Calculated properties

InIrRuSn₃ in R3m / r2SCAN / ρ 9.95 g/cm3 / energy relative to competing phases 87 meV per atom / cohesive energy Ec 4.42 eV/atom / density of states at the Fermi energy 0.70 per eV per atom
RbCdCl3 in P4/mmm / DD-r2SCANH with spin-orbit coupling / computed bandgap 5.69 eV
C54-Si₂Ti, at p = 8 GPa / PET-OMAD-S (machine-learned potential) / B0 174 GPa [measured: Si2Ti (Fddd) at ambient pressure: bulk modulus 148.9 GPa (single crystal, Hill average of Nakamura's measured elastic constants)]
Heusler ScPd2Al in Fm-3m / r2SCAN, for the best-conducting or the mean polarisation / lowest plasmon energy for the most conductive or the average polarisation 12.77 eV
GaN₃Sr₃ in P6₃/m / HSE06 / computed bandgap 1.44 eV
Be₂CoLa in R3̄m / PET-MAD, harmonic (on a structure that the potential relaxed and DFT didn't) / minimum optical mode frequency at Γ from a machine-learning force field (MLFF, imaginary modes negative) 59 1/cm / ML-potential frequency of the top Gamma-point phonon excluding the LO shift 527 1/cm / phonon ω_min over cell-doubling q (ML potential, < 0 if imaginary) -8 1/cm / MLIP maximum phonon frequency 527 1/cm
BBa₂H₃N₂ in P3m1 / r2SCAN / computed bandgap 2.92 eV
Cs3AuO in Pm-3m / r2SCANh / cell volume per atom 38.7 Å^3/atom [measured: Cs3AuO (P63/mmc): volume 37.49 Å³/atom (diffraction)]
211 MAX phase AlCCr₂ / PBEsol / cell volume per atom 10.8 Å^3/atom
BCa₃N₃ in P4/mmm, under biaxial strain of -1.2% in the (001) plane / MS2 / computed minimum direct energy gap 0.482 eV
CaCsH₃ in Pm3̄m / PBE / computed minimum direct energy gap 3.152 eV
TeZn, at p = 1.5 GPa / PBEsol / direction-averaged hole mass mh (harmonic mean) 0.189 m₀ / Voigt–Reuss–Hill shear modulus 24.62 GPa / E_Hill 64.68 GPa / c11 78.57 GPa / c12 47.29 GPa [measured: TeZn (F-43m): Young's modulus 61 GPa (literature aggregate value); TeZn (F-43m) at ambient pressure: shear modulus 23.5 GPa, C11 73.7 GPa; TeZn (cubic, F-43m) at ambient pressure: C12 40.78 GPa (single crystal, 298 K); TeZn (zinc blende, F-43m) at ambient pressure: hole mass 0.6 m_e (single value)]
ScYN2 in P4/nmm / LAK / direction-averaged hole mass mh (harmonic mean) 0.385 m₀
Br₅MnRu in C2/m / r2SCAN+U+rVV10 / highest magnetic moment on any atom 4.49 Bohr magnetons / magnetization 0.25 T / energy of the lowest non-ferromagnetic order relative to the ferromagnetic state 2 meV per magnetic atom
antiperovskite IK₃O / PBE / cell volume per atom 31.0 Å^3/atom [measured: volume 29.49 Å³/atom (diffraction)]
LiI in P63mc / PBEsol / static εr 5.0 [measured: LiI (Fm-3m): static permittivity 16.904 (300 K)]